Computed values

According to r²SCAN with HSE06 band edges, Be on Ga2AsP(001) (remark: this method failed a lab check: a barrier's change between two contacts on one III–V crystal; this method failed a lab check: a barrier's change between two nitrides or other such compounds on Si or Ge) has a Schottky barrier to the conduction band of 0.93 eV and a Schottky barrier to the valence band of 0.88 eV.

According to r²SCAN+rVV10, a monoclinic NbAs2(20-1)/rock-salt MgO(100) stack (remark: this method failed a lab check: work of separation) has a work of separation of 0.45 J/m^2.

According to r²SCAN, BaZnTe2O7 [Ama2] (at 300 K) has a κ_L,a of 4.6 W/mK, a κ_lat (b axis) of 1.7 W/mK and a lattice thermal conductivity κ_l in the c direction of 3.4 W/mK.

At the r²SCAN shifted to the HSE06 gap level, AcPuPO2 [Cmcm] shows a computed onset energy in excess of the band gap E_g of 0.00 eV, an α at 589 nm (direct transitions only) of 13 per μm and a photovoltaic efficiency limit of a 0.5 μm film from direct optical transitions of 27.2 %.

According to RPA@r²SCAN, Ti2NbWC3 [Cm] (remark: doubtful: it includes the strain energy of another functional's geometry) has a formation energy from the elements of -0.7 eV atom⁻¹.

At the r²SCAN+rVV10 level, a-Ge0.09Se0.83S0.08 (remark: a learned potential made the glass) shows a dielectric constant (electronic part) of 6.64 and an ε(0) of 8.01.

According to r²SCAN+rVV10, TiNF [Pmmn] has a d_NN(Ti–N) of 1.99 Å and a d_NN(Ti–F) of 2.02 Å.

According to r²SCAN, the (100) surface of Heusler Fe2VGa (top layer a half layer of Fe, then VGa) has a scalar surface stress ½ Tr f (positive if tensile) of 2.0 N/m.

According to r²SCAN with spin–orbit coupling, Ca2CoNi3As4 [P-4m2] has a spin magnetization of 0.13 T.

According to r²SCAN, Ta4GaGe [P4/mcc] has a plasma frequency of 3.42 eV, an RMS Fermi velocity of 3.96 ×10⁵ m/s, a ρλ of 17.4 ×10⁻¹⁶ Ω m², a plasma frequency along the direction where it is lowest of 2.23 eV, a maximum plasma frequency of 5.01 eV and a product of bulk resistivity and mean free path (ρ_0λ) along the optimal axis of 8.51 ×10⁻¹⁶ Ω m².

At the PBEsol+D3 level, Ba2BiSb3O8 [Cm] (remark: doubtful) shows a directional harmonic mean hole mass ⟨1/m_h*⟩⁻¹ of 1.608 mₑ.

According to r²SCAN+rVV10, ordered Cs0.5Li0.5PmS2 [Cmcm] has a d_NN(Li–S) of 2.39 Å, a d_NN(Pm–S) of 2.79 Å and a d_NN(Cs–S) of 3.42 Å.

At the r²SCAN shifted to the HSE06 gap level, Cs2Zn4V4O15 [C2/c] shows a n_∞ of 1.82, an optical dielectric constant of 3.31, a refractive index n (λ = 589 nm) of 1.86, a double refraction at long wavelengths of 0.027, an optical birefringence at 589 nm of 0.029 and an Abbe no. of 27.

According to r²SCAN, GdNb2O6 [P-1] has an EFG V_zz (Gd) of 16.6 ×10²¹ V/m², an asymmetry parameter η of the Gd EFG tensor of 0.76, a Gd quadrupolar coupling magnitude of 510 MHz and a max. NQR freq. (Gd) of 278 MHz.

At the PBEsol level, a neutral In vacancy in Pd4Au3In2 [C2/m] (36-atom cell, from the pure elements) (remark: doubtful) shows a defect formation energy of 2.8 eV.

According to r²SCAN, CaTi2Al20 [Fd-3m] has a Ca 3d contribution to N(E_F) in states per eV per Ca atom of 0.17, a Ti 3d contribution to N(E_F) in states per eV per Ti atom of 0.56 and an Al 3p contribution to N(E_F) in states per eV per Al atom of 0.20.

At the r²SCAN+rVV10 shifted to the HSE06 gap level, Sn2SCl2 [P21/m] shows a n_∞ of 2.44, an optical dielectric constant of 5.95, a refractive index n (λ = 589 nm) of 2.65, a double refraction at long wavelengths of 0.140, an optical birefringence at 589 nm of 0.164 and a direct optical absorption onset E_onset at 1 μm⁻¹ of 2.55 eV.

According to HSE06, KAg2Br3 [Pmmn] has a computed smallest valence-to-conduction band separation at the same k-point of 3.39 eV and a computed electronic band gap E_g with SOC included of 2.89 eV.

At the r²SCAN level, TlV2SbO8 [Pnma] shows an EFG V_zz (Tl) of -4.59 ×10²¹ V/m², an asymmetry parameter η of the Tl EFG tensor of 0.46, an EFG V_zz (Sb) of 1.24 ×10²¹ V/m², an asymmetry parameter η of the Sb EFG tensor of 0.25, a Sb quadrupolar coupling magnitude of 16.2 MHz and a max. NQR freq. (Sb) of 4.81 MHz.

At the r²SCAN level, Cu4Au [I4/m] shows an EFG V_zz (Cu) of 0.73 ×10²¹ V/m², an asymmetry parameter η of the Cu EFG tensor of 0.73, a Cu quadrupolar coupling magnitude of 3.86 MHz and a max. NQR freq. (Cu) of 2.09 MHz.

At the r²SCAN level, ScVO4 [P2/c] shows an elastic constant C11 of 365 GPa, an elastic constant C12 of 83.6 GPa, an elastic constant C13 of 146 GPa, an elastic constant C22 of 179 GPa, an elastic constant C23 of 105 GPa and an elastic constant C33 of 361 GPa.

According to r²SCAN, Ti6MoBi2 [P-62m] (remark: With all its spins parallel, the crystal lies 4.0 meV per spin above this order in r2SCAN, which is far less than in the model. So its spins don't follow the model, and none of these values can be relied on) has a Weiss constant θ of -76 K.

At the r²SCAN+rVV10 shifted to the HSE06 gap level, Cs3HF2 [I4/mmm] shows a direct optical absorption onset E_onset at 1 μm⁻¹ of 4.01 eV, a computed onset energy in excess of the band gap E_g of 0.00 eV, a direct optical absorption onset E_onset at 10 μm⁻¹ of 5.48 eV, an α at 589 nm (direct transitions only) of 0.00 per μm and a photovoltaic efficiency limit of a 0.5 μm film from direct optical transitions of 0.0 %.

At the r²SCAN level, Y3Ni2Al7 [R-3m] shows an interband contribution to ε_2 at 3 eV of 18 and an interband contribution to ε_2 at 5 eV of 8.7.

At the revPBE level, MnPd [Pm-3m] (remark: in its own antiferromagnetic order) shows a net magnetization of 0.0 μ_B/atom.

According to HSE06, Sr2LaFeO6 [Fm-3m] (remark: not the ground state) has a formation energy from the elements of -2.3 eV atom⁻¹.

Measurements on bulk HfS2 (1T octahedral layered, P-3m1) find a band gap of 1.96 eV. According to evGW0@PBEsol, an ultrathin sheet of HfS2 [R-3m] (3 layers) has a computed electronic band gap of 2.2 eV.

According to r²SCAN, LaMg3Ge2 [C2/m] (remark: metallic, and in good metals electrons carry most of the heat) has a bulk modulus divided by modulus of rigidity of 2.05, a longitudinal sound velocity of 4.67 km/s, a transverse sound velocity of 2.54 km/s, a mean sound velocity v_m of 2.83 km/s, a Debye temperature θ_D of 299 K and a theoretical minimum κ_L of 0.68 W/mK.

At the HSE06 level, the Na_Cd-P_Te complex in CdTe (remark: the host may rearrange around Na_Cd–P_Te(+2); the host may rearrange around P_Te(+1)) shows a binding energy E_b (positive = bound) for Fermi energy at the valence band edge of 0.94 eV.

According to r²SCAN, VMo2S4 [C2/m] (-1.2% uniaxial strain along [001]) has a computed electronic band gap of 0.0 eV.

According to r²SCAN, Au7In3 [P-3c1] has an Au 5d contribution to N(E_F) in states per eV per Au atom of 0.067, an In 5s contribution to N(E_F) in states per eV per In atom of 0.11 and an In 5p contribution to N(E_F) in states per eV per In atom of 0.31.

At the r²SCAN+rVV10 level, C6H18N4O4 [P2_1/c] shows a N 2p electron count per atom (filled states) of 4.2 and a barycentre of the filled part of the N 2p band referenced to the valence band edge E_v of -4.48 eV.